Calculated properties

formula	space group	system	method	remark	result	measured
ReSSe	P-3m1	+2% biaxial strain in the (0001) plane	DFT (PBE)	-	DOS near EF (about ±0.2 eV) 0.991 states/eV per atom	-
YAsSe	#129	-	r2SCAN+rVV10	-	ΔHf -1.67 eV per atom	-
BaAc2PtO5	P4/mbm	element: Ba	PBEsol, harmonic	-	lowest Γ-point optical phonon frequency (PBEsol, negative if imaginary) 53 1/cm; GGA-PBEsol frequency of the top Gamma-point phonon excluding the LO shift 673 1/cm; PBEsol frequency of the softest cell-doubling mode (negative values denote imaginary modes) 19 1/cm; PBEsol minimum phonon frequency ω_min (negative if imaginary, otherwise set to 0) 0 1/cm; upper edge of the PBEsol phonon spectrum 675 1/cm; average phonon frequency (PBEsol) 243 1/cm	-
Ba3Hf3Al2	#115	at a pressure of 3 GPa	DFT (PBEsol)	-	calculated band gap 0.00 eV	-
ZrSi2	Fddd	on the lattice of TiSi2	DFT (PBEsol)	-	average nearest-neighbour interatomic distance 2.512 Å; mean distance between the zirconium site and the 10 closest atoms 2.663 Å	-
Rb4Au3Se3Br	#187	-	r2SCAN+rVV10	-	mean atomic volume 32.6 Å^3/atom	-
(010) zirconium titanate surface	#7	thickness t = 5.0 Å	DFT (PBE)	-	calculated minimum direct band gap 3.230 eV	bulk ZrTiO4 (alloy, Pbcn): band gap 3.65 eV (diffuse reflectance at room temperature)
La2Ir2Al	C2/c	-	DFT (r2SCAN)	-	crystal density 10.23 g/cm3; decomposition energy (negative if stable) -23 meV per atom; cohesive energy of the solid 6.02 eV per atom; DOS at the Fermi level 0.42 per eV per atom	-
ZrSSe	#156	neutral Se vacancy (VSe), 27-atom supercell	rev-vdW-DF2	-	calculated maximum gap around the Fermi energy 0.839 eV; calculated HOMO-LUMO gap 0.000 eV	undoped ZrSSe (alloy, P-3m1): band gap 1.32 eV (optical absorption)
Nb5AuGaB	#69	-	DFT (PBE)	-	net magnetization 0.00 μB per atom	-
RuCuNb2	#123	-	MACE-MPA-0 (machine-learned potential)	-	Hill-averaged shear modulus GH 48.98 GPa; Young's modulus E in the Hill approximation 132.2 GPa; C11 223.8 GPa; C12 115.0 GPa; C13 119.0 GPa; C33 174.9 GPa	-
CaSeO2	#2	-	optB86b-vdW	-	ΔHf -1.97 eV per atom	-
Mn3Rh4As	#229	double counting: fixed, kelvin: 600	PBEsol+DMFT at 600 K with a fixed double counting, paramagnetic	-	DMFT spectral gap in the paramagnetic state 0.0 eV; maximum persistent local magnetic moment along one axis in the paramagnetic state (DMFT) 3.9 Bohr magnetons; largest instantaneous local magnetic moment along one axis from DMFT 4.04 Bohr magnetons	-
β-silver orthovanadate	-	-	an optimally tuned hybrid (PBE-based, with a spin-orbit correction)	-	calculated difference between the minimum direct gap and the fundamental gap with the optimally tuned hybrid functional 0.37 eV	-
Sr3O(O2)2	#12	-	DFT (r2SCAN)	-	high-frequency dielectric constant 3.26; lowest zone-centre optical mode frequency 73 1/cm; maximum zone-center phonon frequency with LO-TO splitting 959 1/cm; lowest polar transverse optical phonon frequency ωTO 95 1/cm; Δn(0) 1.57	-
ZrGeSi	#63	-	DFT (r2SCAN)	-	crystal density 6.06 g/cm3; decomposition energy (negative if stable) 9 meV per atom; DOS at the Fermi level 0.20 per eV per atom	-
K2AgF4	P21/c	-	DFT (r2SCAN)	-	ΔHf -2.31 eV per atom	-
dicesium trisulfide	#36	-	r2SCAN+rVV10	-	calculated smallest direct band-gap energy Eg,dir 1.67 eV	-
4H-silver	-	-	DFT (r2SCAN)	-	DOS near EF (about ±0.2 eV) 0.256 states/eV per atom; average Fermi velocity 14.42 10⁵ m/s	-
MgInF3	Pm-3m	-	DFT (r2SCAN)	-	calculated EP at the smallest direct gap 4.44 eV	-
Ca3NSb	#221	+1.6% strain applied along the [001] axis	DFT (PBEsol)	-	mean atomic volume 22.4 Å^3/atom	unstrained Ca3NSb (Pm-3m): volume 22.87 Å³/atom (diffraction)
EuAlBS4	#23	-	r2SCAN+U, with Eu²⁺ and U = 5 eV	-	bottom of the unoccupied 4f states (r2SCAN+U) 10.9 eV; r2SCAN+U energy of the highest occupied 4f state 0.3 eV	-
fcc copper	-	-	DFT (PBEsol)	-	B0 172 GPa	bulk modulus 136.2 GPa (fcc, 300 K, electromagnetic acoustic resonance)
monoclinic nickel tungstate	-	-	DFT (LDA)	-	mean atomic volume 10.0 Å^3/atom	volume 10.65 Å³/atom (diffraction)
sellaite (magnesium fluoride)	-	-	DFT (r2SCAN)	-	lowest zone-center optical phonon frequency (negative if imaginary) 84.40 1/cm; average high-frequency dielectric constant 1.952; mean long-wavelength refractive index 1.397; refractive index difference ne − no 0.013	electronic permittivity 1.91 (rutile), refractive index 1.37 (infrared range), size of the birefringence 0.012 (single crystal, green light, optically positive)
GaBP2	#156	-	PET-OMat-S (machine-learned potential)	-	lowest zone-center optical phonon frequency (negative if imaginary) 123.3 1/cm	-
KLiHgS2	#119	-	hybrid DFT (HSE06)	-	net magnetization 0.00 μB per atom	-
Cs2Te5	#63	-	hybrid DFT (HSE06)	-	calculated band gap 0.91 eV	-
TaNb2O3	#123	-	DFT (r2SCAN)	-	crystal density 9.20 g/cm3; decomposition energy (negative if stable) 5 meV per atom; cohesive energy of the solid 7.09 eV per atom; DOS at the Fermi level 0.32 per eV per atom	-
(11-20) AlInN2 surface	#160	thickness t = 8.2 Å	DFT (PBE)	-	surface ionisation energy 5.10 eV	-
InBN2	P-4m2	+1% biaxial strain in the (001) plane	PBEsol on HSE06 bands + SOC	-	orientation-averaged electron mobility at 300 K 689.5 cm²/(V s); μn (∥ strain plane, avg., 300 K) 713.9 cm²/(V s); electron mobility μe normal to the strain plane at 300 K 640.8 cm²/(V s); directionally averaged hole mobility at 300 K 85.22 cm²/(V s); average hole drift mobility in the plane of strain at 300 K 87.84 cm²/(V s); μh (300 K, perpendicular to the strained plane) 79.97 cm²/(V s)	-
NaHoF4	P4/nbm	-	r2SCAN+rVV10	4f moments left out	net magnetization 0.00 μB per atom	-